Computed values

With r2SCAN0, we obtain for orthorhombic Ag2SO4 (space group Fddd, #70) an average volume per atom of 13.6 Å³/atom. When Ag2SO4 (Fddd) is measured, the volume is 13.40 Å³/atom (diffraction).

With r²SCAN, we obtain for Ca2FeSn2 (space group C2/m) an average volume per atom of 25.9 Å³/atom.